We ran r2SCAN meta-GGA on SrCu4Ag [Cmmm] and found that its calculated band gap is 0.00 eV. We ran r2SCAN+D3(BJ) on C20H12N4NiS8 [P-1] (at 2 GPa) and found that its calculated band gap is 0.00 eV. We ran DFT-LDA on Cd2CaP2 [P-3m1] (biaxially strained by -2% in the (0001) plane) and found that its calculated band gap is 0.84 eV. Experiment gives unstrained Cd2CaP2 (P-3m1) a band gap of 1.58 eV (powder, photoluminescence). When WCaSr2O6 [C2/m] is calculated with HSE06 hybrid DFT, the calculated band gap is 4.59 eV. In the lab, WCaSr2O6 (double perovskite, P21/c) shows a band gap of 3.51 eV (powder, optical gap quoted from earlier work). When MgSbSe3 [R-3] is calculated with HSE06+D3(BJ), the calculated band gap is 1.77 eV. We ran HSE06 hybrid DFT on Ta7DyO19 [P-6c2] (remark: 4f levels left out) and found that its calculated band gap is 4.84 eV. We ran HSE06 hybrid DFT on the (100) facet of cadmium sulfide (CdS) [P4_2/mnm] (10.6 Å thick) and found that its calculated band gap is 2.49 eV. In experiments on bulk CdS (phase not stated), the band gap is 2.42 eV (direct, bulk). When MoPt2-type Pt2V ((010) plane strained biaxially by -2.25%, remaining dimensions unchanged) is calculated with HSEsol, the calculated band gap is 0.00 eV.